Simulation summary

[r²SCAN+rVV10] La3NSe3 [Pnma]: calculated least direct gap = 1.48 eV
[HSE06] monoclinic Ca2ScIn2GaO8 [C2/m]: calculated least direct gap = 3.94 eV, density = 4.91 g/cm³, energy above competing phases = 57 meV/atom
[HSE06] monoclinic Ga2Se2S [Cc]: calculated least direct gap = 2.60 eV, calculated band gap with spin-orbit coupling = 2.58 eV
[HSE06] Fr2DyAgF6 [Fm-3m] (remark: 4f levels left out): calculated least direct gap = 5.38 eV, calculated band gap with spin-orbit coupling = 5.02 eV, calculated least direct gap with spin-orbit coupling = 5.29 eV
[LDA] monoclinic antimony telluroiodide [C2/m]: calculated least direct gap = 0.91 eV
[HSE06] CuAsBr [R-3m]: calculated least direct gap = 0.06 eV, calculated band gap with spin-orbit coupling = 0.00 eV
[HSE06] monoclinic Mn(N2H5)Cl3·2H2O [P21/c]: calculated least direct gap = 5.58 eV
[r²SCAN+U] triclinic PbIn2UBr8 [P-1]: calculated least direct gap = 1.25 eV, calculated band gap with spin-orbit coupling = 1.07 eV
[HSE06] monoclinic Ac(SeO4)Cl [C2/m]: calculated least direct gap = 4.94 eV, calculated band gap with spin-orbit coupling = 4.93 eV, calculated least direct gap with spin-orbit coupling = 4.93 eV
[HSE06] hörnesite (Mg3(AsO4)2·8H2O): calculated least direct gap = 6.35 eV, calculated band gap with spin-orbit coupling = 6.35 eV
[r²SCAN] Bi2Hg3S2Cl8 [C2/m]: calculated least direct gap = 3.39 eV; vs observed: optical gap = 3.26 eV (at an unstated temperature, by optical measurement)
[rVV10] K4Ge(P2S6)2 [C2/c]: calculated least direct gap = 1.79 eV